| Compound | Space group | Case | Theory | Elastic Debye temperature [K] | measured |
|---|---|---|---|---|---|
| rhombohedral As1 Sc1 Te1 Y1 | R3m | - | PBEsol | 332.9 | - |
| orthorhombic C1 N3 Nb1 Zr3 | Amm2 | - | HSE06 | 693.8 | - |
| triclinic strontium selenide (Sr₂Se₃) | P-1 | - | r2SCAN | 209.5 | - |
| tetragonal TiPtPdAu intermetallic | I-4m2 | - | PBEsol | 326.5 | - |
| orthorhombic calcium copper oxide (Ca₂CuO₃) | Immm | - | r2SCAN | 584.2 | Debye temperature 521 K (single crystal, calorimetric, heat capacity) |
| monoclinic barium hafnium bismuth oxide (BaHfBi₂O₈) | C2/m | - | PBEsol | 286.1 | - |
| monoclinic lanthanum tin germanide (La₃Sn₄Ge₂) | C2/m | - | r2SCAN | 217.7 | - |
| orthorhombic potassium barium bismuth oxide (KBa₂BiO₅) | Immm | - | PBEsol | 262.3 | - |
| monoclinic B1 C1 W1 | P2/c | superlattice with 2/2 periodicity | PBEsol | 662.1 | - |
| rhombohedral ordered Mg₀.₅Hg₀.₅S | R3m | - | PBEsol+D3(BJ) | 192.9 | - |
| monoclinic aluminum tantalum carbide (Al₂TaC₂) | C2/c | - | PBEsol | 485.4 | - |
| tetragonal Br1 Cs1 Li2 Te1 | I4mm | - | PBEsol | 156.0 | - |
| orthorhombic ordered AlAs₀.₇₅Sb₀.₂₅ | Pmm2 | - | PET-OMAD-S+D3(BJ) (machine-learned potential) | 335.9 | - |
| AlB2 | P6/mmm | - | PBEsol | 1052 | - |
| orthorhombic titanium molybdenum aluminum nitride (Ti₂MoAlN₂) | Imm2 | - | PBEsol | 546.3 | - |
| orthorhombic Al3 Ga1 N3 P1 | Amm2 | - | PET-OMat-S (machine-learned potential) | 655.4 | - |